First-principles data

When Ti₃ZnGa₂ in No. 123 is calculated with DFT (r2SCAN), the colour CIELAB (L*) is 75, the colour CIELAB (a*) is 0.00, the colour CIELAB (b*) is -1 and the colour CIELAB (C*) is 1.
When YScZr₂ in No. 38 is calculated with DFT (r2SCAN), the mean Bader charge (Y) is 1.05 e, the mean Bader charge (Sc) is 1.11 e and the mean Bader charge (Zr) is -1.08 e.
When Hg₂CdTe₂S in No. 36 is calculated with r2SCAN+rVV10, the elastic constant (C11) is 68.0 GPa, the elastic constant (C12) is 41.6 GPa, the elastic constant (C13) is 33.5 GPa, the elastic constant (C22) is 65.4 GPa, the elastic constant (C23) is 33.9 GPa and the elastic constant (C33) is 82.3 GPa.
When CdBeSSe in No. 115 is calculated with PET-MAD-S 1.6 (machine-learned potential) (remark: without LO-TO splitting), the top optical phonon is 562 cm-1.
When C₁₇H₁₃BF₂N₂O in No. 2 is calculated with r2SCAN+rVV10, the electron density of states mass is 12 m_e, the effective density of conduction states at 300 K is 1e+21 per cm³, the distance to the next conduction band is 0.14 eV, the hole mass is 17 m_e, the hole density of states mass is 11 m_e and the effective density of valence states at 300 K is 9.1e+20 per cm³.
When TlF in P4/nmm (at 0.5 GPa) is calculated with r2SCAN+rVV10, the lattice constant a is 3.625 Å, the lattice constant c is 6.072 Å, the density is 9.295 g/cm³, the mean distance to the nearest neighbour is 2.419 Å, the shortest distance from F to its first shell of neighbours is 2.419 Å and the longest distance from F to its first shell of neighbours is 2.680 Å. Experiment gives TlF (P4/nmm) at ambient pressure a = 3.783, c = 6.123 Å (diffraction). Experiment gives TlF (Pbcm) at ambient pressure a density of 8.23 g/cm³ (277 K).
When Ru₅Si₃ in No. 55 is calculated with DFT (r2SCAN), the electron phonon coupling lambda is 0.69, the three lowest branches share of lambda is 27 %, the superconducting temperature is 4.2 K, the superconducting temperature anisotropic is 4.5 K, the superconducting temperature by McMillan's formula is 4.7 K and the superconducting temperature by Allen and Dynes formula is 4.9 K.
We ran DFT (r2SCAN) on SrMg4Ge3 in P4/mmm and found that its energy of formation is -0.46 eV/atom.